1. GaAl₂N₃ (P6₃mc), under 4 GPa pressure: r2SCAN (remark: without LO-TO splitting) highest-frequency Γ mode without LO–TO splitting 884 cm^-1
2. K₃As (potassium arsenide) (P6₃/mmc): r2SCAN+rVV10 (remark: without LO-TO splitting) highest-frequency Γ mode without LO–TO splitting 147 cm^-1
3. K₄EuP₂S₈ (Ibam): r2SCAN+rVV10 (remark: without LO-TO splitting) highest-frequency Γ mode without LO–TO splitting 580 cm^-1
4. WPtCd (P4/nmm), (001) in-plane biaxial strain of -3%: r2SCAN (remark: without LO-TO splitting) highest-frequency Γ mode without LO–TO splitting 224 cm^-1
5. Ni₂GeO₄ (nickel germanate) (Fd3̄m), +2% (001) biaxial strain, out-of-plane dimension fixed: PBEsol0 (remark: without LO-TO splitting) highest-frequency Γ mode without LO–TO splitting 750 cm^-1
6. CaZrCo₂ (P4/mmm): PET-OMat-S (machine-learned potential) (remark: without LO-TO splitting) highest-frequency Γ mode without LO–TO splitting 239 cm^-1
7. BaCaZn₂Ge₂ (P3̄m1): PET-OMat-S (machine-learned potential) (remark: without LO-TO splitting) highest-frequency Γ mode without LO–TO splitting 200 cm^-1
8. Ba₂Cu₃Al (Cm): PBEsol (remark: without LO-TO splitting) highest-frequency Γ mode without LO–TO splitting 281 cm^-1
9. Pd₃HfSe₅ (R3): MACE-MPA-0 (machine-learned potential) (remark: without LO-TO splitting) highest-frequency Γ mode without LO–TO splitting 186 cm^-1
10. MgTi₂B₆ (P6/mmm): PET-MAD-S 1.6 (machine-learned potential) (remark: without LO-TO splitting) highest-frequency Γ mode without LO–TO splitting 798 cm^-1
11. RhPtZnIn (Pmmm): PET-MAD-S 1.6 (machine-learned potential) (remark: without LO-TO splitting) highest-frequency Γ mode without LO–TO splitting 216 cm^-1
12. CdI2-type SiS2 (P-3m1), at 4.5 GPa: r2SCAN+D3(BJ) (remark: without LO-TO splitting) highest-frequency Γ mode without LO–TO splitting 590 cm^-1; vs lab value: SiS2 (bulk chain structure of edge-sharing tetrahedra, Ibam) at ambient pressure: highest zone-centre phonon 630 cm⁻¹ (Raman)
13. ordered Ge₀.₃₇₅Si₀.₆₂₅ (R3m), +1.6% [0001] uniaxial strain: LDA (remark: without LO-TO splitting) highest-frequency Γ mode without LO–TO splitting 495 cm^-1
14. CdHg₃Se₃Te (R3m): r2SCAN (remark: without LO-TO splitting) highest-frequency Γ mode without LO–TO splitting 171 cm^-1
15. ordered Ba₀.₇₅Ca₀.₂₅Se (P4/mmm): PBEsol (remark: without LO-TO splitting) highest-frequency Γ mode without LO–TO splitting 188 cm^-1
16. TlSnBr3 (R3c): r2SCAN+rVV10 (remark: has imaginary modes; without LO-TO splitting) highest-frequency Γ mode without LO–TO splitting 181 cm^-1
17. V₂TaNbN₄ (P3m1): PBEsol (remark: without LO-TO splitting) highest-frequency Γ mode without LO–TO splitting 693 cm^-1
18. Fe₆IrPdAl₈ (I4/mmm): PET-OMat-S (machine-learned potential) (remark: without LO-TO splitting) highest-frequency Γ mode without LO–TO splitting 387 cm^-1
19. LiIrSe₂ (R3̄m): HSE06 (remark: without LO-TO splitting) highest-frequency Γ mode without LO–TO splitting 223 cm^-1
20. MnCoIn (I4mm): PET-OMat-S (machine-learned potential) (remark: without LO-TO splitting) highest-frequency Γ mode without LO–TO splitting 232 cm^-1
21. In₂CCl₂ (P3̄m1): HSE06 (remark: without LO-TO splitting) highest-frequency Γ mode without LO–TO splitting 494 cm^-1
22. ZnTa₂O₆ (zinc tantalate) (P4₂/mnm): PBEsol (remark: without LO-TO splitting) highest-frequency Γ mode without LO–TO splitting 874 cm^-1
23. Ca2SnF8 (C2/m), on the lattice of Sr2SnF8: PBEsol (remark: without LO-TO splitting) highest-frequency Γ mode without LO–TO splitting 545 cm^-1
24. Li2B2Se5 (C2/c): r2SCAN (remark: without LO-TO splitting) highest-frequency Γ mode without LO–TO splitting 645 cm^-1